DFT results

Within DFT-r2SCAN, orthorhombic LaBiO₃ in Pnma is found to have a total magnetic moment per atom of 0.00 μB per atom. cubic Cs₂CaSnCl₆ in Fm-3m was studied in DFT-HSE06, where its theoretical VBM–CBM gap equals 4.46 eV. Within GW (G0W0 from r2SCAN), monoclinic LiAsP₂O₇ in P2₁ (start: r²SCAN) is found to have a theoretical VBM–CBM gap of 7.90 eV. Within DFT-r2SCAN, CuPt-type In₀.₅Ga₀.₅As is found to have an E_form of -0.39 eV atom⁻¹. Within DFT-r2SCAN, rorisite (CaClF) in P4/nmm is found to have a ρ of 3.06 g/cm³, a decomposition energy (negative if stable) of -28 meV/atom and a cohesive energy Ec of 4.94 eV atom⁻¹. Within vdW-DF-cx, tetragonal AuAlS₂ in I-42d is found to have an average volume per atom of 20.6 Å^3/atom. Within CHGNet 0.3.0+D3(BJ) (machine-learned potential), a two-dimensional structure of hexagonal WSeTe in P6₃mc (1 layer thick) is found to have a cleaving energy of 0.61 J m-2. tetragonal RbZn₂As₂H in I4mm was studied in DFT-r2SCAN, where its ρ equals 4.76 g/cm³. Within DFT-r2SCAN, tetragonal Ti₂Re in I4/mmm is found to have a largest atomic magnetic moment of 0.49 Bohr magnetons, a spontaneous magnetization of 0.31 T and an absolute value of the spin polarization at EF of 30 %. Within r2SCANh, tetragonal Na₂SrTiO₄ in I-42m is found to have an E_form of -2.72 eV atom⁻¹. 3R-MoSe₂ in R3m (-3% biaxial strain in (0001), no Poisson relaxation) was studied in DFT (LDA), where its theoretical smallest valence-to-conduction band gap at the same k-point equals 1.495 eV. When unstrained MoSe2 (P63/mmc) is measured, the smallest direct gap is 1.54 eV (spectroscopic ellipsometry). Within WC, diamond cubic Si in Fd-3m is found to have a theoretical smallest valence-to-conduction band gap at the same k-point of 2.544 eV. Measurements on it find a smallest direct gap of 3.4 eV (diamond, approximate). Ag(IO3)2 in P21/c was studied in HSE06+D3, where its largest atomic magnetic moment equals 0.51 Bohr magnetons and its spontaneous magnetization equals 0.00 T. tetragonal TbPd₄Cd₃ in P4/mmm was studied in DFT-r2SCAN (remark: 4f moments left out), where its total magnetic moment per atom equals 0.00 μB per atom. orthorhombic tridymite (SiO₂) in C222₁ was studied in DFT-HSE06, where its theoretical smallest valence-to-conduction band gap at the same k-point equals 7.371 eV. In experiments on SiO2 (P42/mnm), the optical gap is 8.75 eV (single crystal, 290 K, optical absorption threshold). orthorhombic Ba₂PdP₂ in Immm was studied in DFT-HSE06, where its theoretical VBM–CBM gap equals 0.00 eV.